BaV2O6·H2O in P212121 / optB86b-vdW / calculated electronic band gap 3.1 eV
PtAlTeO₆ in P4₂nm, no. 102 / DFT (r2SCAN) / Pt 5d PDOS at EF (states/eV/Pt atom) 0.45 / Al 3p PDOS at EF (states/eV/Al atom) 0.041 / Te 5s PDOS at EF (states/eV/Te atom) 0.47 / Te 5p PDOS at EF (states/eV/Te atom) 0.030 / O 2p PDOS at EF (states/eV/O atom) 0.18
amorphous La0.9Ti0.1O1.55 on GaN / DFT (r2SCAN) (remark: a learned potential made the glass) / mass density of the insulator 6.00 g/cm^3 / ε_inf (insulator) 4.31
NaLiTlF₅ in C2/c, no. 15 / hybrid DFT (HSE06) / calculated Eg (direct) 5.22 eV / calculated band gap in the presence of spin-orbit coupling 5.13 eV / calculated SOC-corrected minimum direct gap 5.20 eV
Sr₂AgAu₃Ga₄ in P-4m2, no. 115 / DFT (r2SCAN) / calculated electronic band gap 0.0 eV
ordered BaZr₀.₅Ti₀.₅O₃ in Fm-3m, no. 225 / DFT (LDA) / calculated electronic band gap 2.4 eV [expt.: BaZr0.5Ti0.5O3 (alloy, Pm-3m): band gap = 3.3 eV (diffuse reflectance)]
RbAlSiTe₄ in I222, no. 23 / DFT (r2SCAN) / shear modulus of elasticity 7 GPa / modulus of elasticity in tension 18 GPa
ordered Mg₀.₅Cd₀.₅SnP₂ in I-4, no. 82 / AMSET without the carriers' screening of phonons (r2SCAN's bands fitted to HSE06's, with spin-orbit coupling) / hole mobility at 600 K (AMSET) 40 cm² V⁻¹ s⁻¹ / maximum p-type power factor at 600 K from AMSET 34.8 μW/(cm K²) / Seebeck coefficient calculated with AMSET at 600 K and a hole concentration of 10¹⁹ cm⁻³ 441 μV/K / p-type zT_max at 600 K for an assumed κ_lat 1.03 / second-best-axis μp at 600 K computed with AMSET 39 cm² V⁻¹ s⁻¹ / 1/τ_POP (holes, pure crystal, 600 K) 63.3 per ps